First-principles data

- orthorhombic RuNi3TmB4 (space group #31): PBE E_f -0.46 eV atom⁻¹
- Ba4Rh5Zn3 (space group Amm2): r2SCAN mass density 8.19 g cm⁻³, decomposition energy (negative if stable) 110 meV per atom, atomization energy per atom 3.56 eV atom⁻¹, DOS at the Fermi level 0.41 per eV per atom
- cubic AlLaO3, +2% biaxial strain in the (111) plane: HSE03 calculated energy band gap 4.42 eV [experiment: unstrained AlLaO3 (R-3c): band gap 5.6 eV (single crystal, optical measurement)]
- rhombohedral Al2Be3Cu (space group #166), (01-12) surface plane: RPBE chlorine adsorption energy calculated with the RPBE functional -1.24 eV, adsorption energy of OH calculated with the RPBE functional -1.29 eV, Cl adsorption energy minus OH adsorption energy (RPBE) 0.05 eV
- trigonal Al2InScN4 (space group #156), -1% biaxial strain in the (10-10) plane: PBEsol static dielectric constant 11.2
- orthorhombic K2RhCl5·H2O (space group #62): r2SCAN+rVV10 net magnetization 0.00 μB per atom
- tetragonal Al2KPS6 (space group #108): r2SCAN shear modulus 10 GPa, Young modulus 23 GPa
- GaInAl2N4 (space group P4/mmm), at 2 GPa: AM05 (remark: doubtful) directionally averaged hole effective mass (harmonic mean) 0.434 m0
- tetragonal TmB2C2 (space group #140): r2SCAN V/N 9.8 Å3/atom [experiment: TmB2C2 (P4/mbm): volume 9.86 Å³/atom (diffraction)]
- rhombohedral TiGeO3 (space group #148): HSE06 calculated minimum direct band gap 2.46 eV
- monoclinic GaMgGeN3 (space group #4): r2SCAN electron effective mass m* 0.25 m0
- orthorhombic MnNi2Se2 (space group #71): r2SCAN maximum local magnetic moment 4.21 Bohr magnetons, J_s 0.40 T, abs((N_↑ − N_↓)/(N_↑ + N_↓)) at E_F 66 %
- tetragonal VF4 (space group #139): r2SCAN+U+rVV10 V/N 11.7 Å3/atom [experiment: VF4 (P21/c): volume 12.83 Å³/atom (diffraction)]
- tetragonal AgMnLi2P2 (space group #122), double counting: fixed, kelvin: 600: PBEsol+DMFT at 600 K with a fixed double counting, paramagnetic band gap of the paramagnetic state from DMFT 0.0 eV, maximum persistent local magnetic moment along one axis in the paramagnetic state (DMFT) 3.6 Bohr magnetons, largest equal-time local moment along one axis in DMFT 3.74 Bohr magnetons
- hexagonal SnSrGe (space group #187): PBEsol elastic stiffness constant C44 21.70 GPa, direction-averaged Drude plasma frequency 4.987 eV, intraband plasma energy for polarisation parallel to the basal plane 5.535 eV, ħω_p,c 3.655 eV, directionally averaged resistivity–mean free path product 16.78 10⁻¹⁶ Ω m², in-plane ρλ product 14.10 10⁻¹⁶ Ω m²
- tetragonal ZrNCl (space group #129): r2SCAN+D4 mass density 4.53 g cm⁻³, decomposition energy (negative if stable) 201 meV per atom
- Cs2UO2Br4 (space group C2/m): r2SCAN V/N 39.3 Å3/atom [experiment: Cs2UO2Br4 (P21/c): volume 33.03 Å³/atom (100 K, diffraction)]
- tetragonal CuMn2ThGe (space group #107): r2SCAN maximum local magnetic moment 3.80 Bohr magnetons, J_s 0.00 T, abs((N_↑ − N_↓)/(N_↑ + N_↓)) at E_F 0.0 %, ferromagnetic stabilization energy relative to the lowest competing magnetic order -171.7 meV per magnetic atom
- tetragonal WBaO4 (space group #88), on the lattice of PbWO4: PBEsol calculated energy band gap 4.55 eV
- La5As2O10(N3) (space group C2/m): r2SCAN+rVV10 static dielectric constant 14.2
- rhombohedral LaKS2 (space group #166): PBEsol lowest zone-center optical phonon frequency (negative if imaginary) 95.59 cm⁻¹, mean κ_lat (T = 300 K) 3.655 W m⁻¹ K⁻¹, in-plane (⊥ c) lattice thermal conductivity at 300 K 4.552 W m⁻¹ K⁻¹, lattice thermal conductivity κ_L along c at 300 K 1.863 W m⁻¹ K⁻¹, direction-averaged lattice contribution to the thermal conductivity at 300 K with every element isotopically pure 3.674 W m⁻¹ K⁻¹
- monoclinic Pa2MnO6 (space group #15): r2SCAN (remark: the magnetic order is undecided) maximum local magnetic moment 4.07 Bohr magnetons, J_s 0.00 T, ferromagnetic stabilization energy relative to the lowest competing magnetic order 0.0 meV per magnetic atom
- SrSiF6 (space group Fm-3m): r2SCAN (remark: without LO-TO splitting) highest-frequency Γ mode without LO–TO splitting 714 cm⁻¹
- 6H-SiC (space group P63mc), +3% uniaxial strain along [0001], other dimensions held: PET-OMat-S (machine-learned potential) total energy per atom referenced to zero strain 14.72 meV per atom, σ (uniaxial, tension positive) 14.57 GPa